DFT results

According to r²SCAN, Sc3AgAu2Al3 (space group P31c) has a volume of 18.4 Å³/atom.
At the r²SCAN+rVV10 level, W2MoSe2S4 (space group P3m1) shows an energy above hull of 41 meV/atom, a cohesive energy of 5.32 eV/atom, a density of 7.10 g/cm³ and a formation energy with spin-orbit coupling of -0.804 eV/atom.
According to r²SCAN+rVV10, SbAsTe3 (space group Pnma) has an electrons per atom (filled shells, As 4p) of 3.0, a band centre from the valence band top (filled shells, As 4p) of -4.09 eV, an electrons per atom (filled shells, Te 5s) of 1.9, a band centre from the valence band top (filled shells, Te 5s) of -11.15 eV, an electrons per atom (filled shells, Te 5p) of 4.2 and a band centre from the valence band top (filled shells, Te 5p) of -2.72 eV.
According to r²SCAN+rVV10, Sb2Te3 (space group Pnma) (temperature: 300) has a lattice thermal conductivity in its best direction at 300 K by the Boltzmann equation in r2SCAN of 1.64 W/(m K), a mean lattice thermal conductivity with one isotope of each element at 300 K by the Boltzmann equation in r2SCAN of 0.91 W/(m K), a share of the heat-carrying phonons' scattering that is by four-phonon collisions at 300 K by the Boltzmann equation in r2SCAN of 8.8 % and a free path beyond which half of the heat is carried at 300 K by the Boltzmann equation in r2SCAN of 16.3 nm.
At the r²SCAN+rVV10 level, IrInH6 (space group C2) shows an electron mass (along b) of 0.43 m_e, an electron mass (at 8° from the normal to the ab plane) of 0.71 m_e and an electron mass (at 8° from a) of 2.6 m_e.
According to r²SCAN+rVV10, Tl3LaY2Te6 (space group C2/m) has an energy above hull of 3 meV/atom, a cohesive energy of 4.18 eV/atom, a density of 6.67 g/cm³ and a formation energy with spin-orbit coupling of -1.227 eV/atom.
At the r²SCAN level, Ba2PuHfN4 (space group P4mm) shows a hole mass (in the ab plane) of 3.3 m_e.
According to r²SCAN, CoPd8 (space group I4/mmm) has an absorption of a small sphere in water (400 to 700 nm) of 14 μm²/μm³ and an absorption of a small sphere in water (700 to 1350 nm) of 3.1 μm²/μm³.
At the r²SCAN+U+rVV10 level, RbFe2SnBr8 (space group P1) shows a net magnetic moment of 0.00 μB/atom.
At the r²SCAN level, Yb6TeO12 (space group R-3) shows a nearest neighbours (Te–O) of 1.94 Å and a nearest neighbours (Yb–O) of 2.15 Å.
According to r²SCAN+rVV10, Be_Ni in perovskite LaNiO3 (space group R-3c) (dopant: Be, 12.5%) has a density of states within about 0.4 eV of the Fermi level of 0.072 states/eV per atom, a spin polarisation near the Fermi level of 77.98 %, a net spin moment of the cell of 6 μB and a largest spin moment on one atom of 1.335 μB.
At the B3LYP level, Cd4As2Br3 (space group Pa-3) (on the r2SCAN+rVV10 structure) shows a calculated least direct gap of 2.16 eV.
According to r²SCAN, ThOS (space group P4/nmm) has a nearest neighbours (Th–O) of 2.40 Å and a nearest neighbours (Th–S) of 2.98 Å.
According to r²SCAN, C14 Laves phase TiFe2(10-11) surface (space group P6_3/mmc) (terminated by a half layer of Fe over TiFe) has a work function of 3.59 eV.
At the r²SCAN level, ScMg2Ga6 (space group P6/mmm) shows a formation energy of -0.25 eV/atom.
According to r²SCAN, CrO(SeO4) (space group P-1) (remark: without LO-TO splitting) has a highest zone-center phonon frequency of 913 cm-1.
At the r²SCANh level, Ag2CuSbS4 (space group I-42m) shows a volume of 22.4 Å³/atom.
According to DFT-LDA, ZnCd4S2Se3 (space group Imm2) has a mean electron effective mass of 0.07 m_e.
According to r²SCAN, AmP7 (space group P2_1/c) has a calculated least direct gap of 0.49 eV and a calculated band gap with spin-orbit coupling of 0.16 eV.
At the HSE level, BaSr2FeO5 (space group Immm) (AFM, alternating (110) planes) shows a largest spin moment on one atom of 2.060 μB.
At the r²SCAN level, Ba2In4GaAl3 (space group P-4m2) shows an interband ε2 (0.5 eV) of 40, an interband ε2 (0.75 eV) of 31, an interband ε2 (1 eV) of 21, an interband ε2 (1.25 eV) of 23, an interband ε2 (1.5 eV) of 28 and an interband ε2 (2 eV) of 28.
According to r²SCANh, ThOTe (space group P4/nmm) (structure relaxed at the r²SCAN level) (remark: it relaxed far from the starting structure) has a calculated least direct gap of 1.59 eV. Experiment gives it an optical gap of 1.45 eV (at an unstated temperature, by optical absorption, on a single crystal).
According to r²SCAN+rVV10, SrCa3Se4 (space group Cmmm) has a bulk over shear modulus of 1.47, a longitudinal sound speed of 4.95 km/s, a transverse sound speed of 2.95 km/s, a mean sound speed of 3.27 km/s, a Debye temperature of 325 K and a minimum lattice thermal conductivity of 0.67 W/(m K).
According to r²SCAN, Nb3C2 (space group P-3m1) has a reflectance (450 nm) of 51 %, a reflectance (550 nm) of 57 %, a reflectance (633 nm) of 58 % and a reflectance (650 nm) of 58 %.